{"compound": "FeMnB", "space_group": "No. 62", "method": "r2SCAN meta-GGA", "mean Bader charge (Mn) [e]": 0.70, "mean Bader charge (Fe) [e]": 0.13, "mean Bader charge (B) [e]": -0.83}
{"compound": "TiLa3K3S8", "space_group": "No. 166", "method": "r²SCAN+rVV10", "formation energy [eV per atom]": -2.0}
{"compound": "Nb0.47Bi0.24La0.15Zn0.14O1.9 glass", "method": "r²SCAN+rVV10", "remark": "a learned potential made the glass", "harmonic heat capacity (500 K) [J/(g K)]": 0.423, "harmonic heat capacity (600 K) [J/(g K)]": 0.436}
{"compound": "Rb3FrTe2", "space_group": "No. 115", "method": "r2SCAN meta-GGA", "volume [Å³ per atom]": 55}
{"compound": "ZrSi2", "space_group": "Cmmm", "method": "MACE-MPA-0 (machine-learned potential)", "volume [Å³ per atom]": 17, "observed": "ZrSi2 (Cmcm): volume = 16.79 Å³/atom (diffraction)"}
{"compound": "CrAl6Ca4O16", "space_group": "No. 82", "method": "r2SCAN meta-GGA", "electron Frohlich coupling": 13.6, "hole Frohlich coupling": 15.3, "mean longitudinal polar phonon [meV]": 47}
{"compound": "C14 MgCo2", "space_group": "P63/mmc", "method": "r2SCAN meta-GGA", "net magnetic moment [μB per atom]": 1.1}
{"compound": "Mg2In", "space_group": "P-62m", "system": "(10-10) surface, ending in Mg over In, Mg and Mg2In", "method": "r2SCAN meta-GGA", "outer atoms move out from slab middle (Mg) [Å]": -0.03}
{"compound": "Pd5BaSi2", "space_group": "No. 71", "system": "(121) surface plane", "method": "r2SCAN meta-GGA", "work function [eV]": 3.8}
{"compound": "ordered GaSb0.75As0.25", "space_group": "No. 215", "system": "interstitial hydrogen atom (H_i), in the growth regime where the defect forms most readily", "method": "r²SCAN+rVV10 with HSE06 band edges", "remark": "further charges may be stable", "formation energy with Fermi level at valence band top (charge +1) [eV]": 1.58, "formation energy with Fermi level at valence band top (charge -1) [eV]": 2.49}
{"compound": "C18H10S2", "space_group": "No. 14", "method": "r²SCAN+rVV10 shifted to the HSE06 gap", "calculated onset above band gap [eV]": 0.00, "direct absorption at 589 nm [per μm]": 0.00, "efficiency of an ideal solar cell 0.5 μm thick by direct absorption [%]": 9.4}
{"compound": "TmLa3", "space_group": "No. 221", "method": "r2SCAN meta-GGA", "density [g/cm³]": 6.87, "states at Fermi level [per eV per atom]": 1.19}